DFT results

When Hf$_{3}$CrAl$_{2}$C$_{2}$ (space group P3m1) is calculated with SevenNet-0 (machine-learned potential), the atomic volume is 15.2 A^3/atom. We ran DFT-r2SCAN on the (20-1) surface of InGa2Te3 (space group C2/m) and found that its γ$_{surf}$ is 0.03 J/m^2. When Hf$_{6}$In$_{2}$N (space group Fm$\bar{3}$m) is calculated with DFT-r2SCAN, the shear modulus μ is 45.7 GPa, the modulus of elasticity is 123 GPa, the Poisson ratio (ν) is 0.35, the theoretical density is 12.5 g/cm^3, the bulk modulus of elasticity is 135 GPa and the universal elastic anisotropy index is 1.8. We ran r2SCAN shifted to the HSE06 gap on Ru$_{2}$As$_{3}$P (space group Pm) and found that its calculated absorption onset energy minus bandgap is 0.70 eV, its direct absorption edge (α = 10 μm⁻¹) is 1.92 eV, its linear absorption coefficient (direct transitions, 589 nm) is 22 per μm and its ideal solar conversion efficiency of a 0.5 micron thick PV cell without phonon-assisted absorption is 13.5 %. When K$_{7}$PbBi$_{2}$B$_{15}$O$_{30}$ (space group R32) is calculated with r2SCANh, the calculated E$_{gap}$ is 4.36 eV. When La$_{3}$Pd$_{4}$Ge$_{4}$ (space group Immm) is calculated with DFT-r2SCAN, the shear modulus μ is 31.7 GPa, the modulus of elasticity is 86.2 GPa, the Poisson ratio (ν) is 0.36, the theoretical density is 7.99 g/cm^3, the bulk modulus of elasticity is 98.0 GPa and the universal elastic anisotropy index is 0.16. When KLi$_{2}$Br$_{3}$ (space group Immm) is calculated with DFT-HSE06, the calculated minimum direct energy gap is 5.54 eV and the calculated E$_{gap}$ with SO coupling is 5.47 eV. We ran r2SCAN+rVV10 with HSE06 band edges on substitutional S on the Se site (S$_{Se}$) in In$_{6}$Se$_{7}$ (space group P2$_{1}$/m) (Wyckoff position 2e (0.16, 0.25, 0.49), at the chemical potential limit most favorable to the defect) and found that its charge-state 0 formation energy (E$_{F}$ at the VB maximum) is 0.08 eV. We ran r2SCAN shifted to the HSE06 gap on CuTa2O6 (space group P-1) and found that its refractive index at 589 nm in a direction 19° from the a axis is 1.92, its n (λ = 589 nm, E at 52° to b) is 2.04 and its principal refractive index at 589 nm (axis inclined 29° to c) is 2.19. When GaP (space group P42/mnm) is calculated with PET-OMAD-S (machine-learned potential) (remark: without LO-TO splitting), the top zone-centre optical mode is 383 cm⁻¹. Experimentally, GaP (F-43m) has a highest zone-centre phonon of 364.8 cm⁻¹ (far-infrared ellipsometry). We ran r2SCAN+rVV10 on He (space group Fm-3m) and found that its average QTAIM charge of He is 0.00 e. We ran DFT-r2SCAN on La$_{2}$Ni$_{4}$AlSi (space group P$\bar{3}$m1) and found that its EFG tensor eigenvalue V$_{zz}$ for La is -14.9 ×10²¹ V/m², its electric field gradient asymmetry η at the lanthanum nucleus is 0.00, its absolute value of eQV_zz/h at the lanthanum nucleus is 74.2 MHz, its maximum lanthanum nuclear quadrupole resonance (NQR) frequency is 15.9 MHz, its EFG tensor eigenvalue V$_{zz}$ for Al is 3.34 ×10²¹ V/m² and its electric field gradient asymmetry η at the aluminum nucleus is 0.00.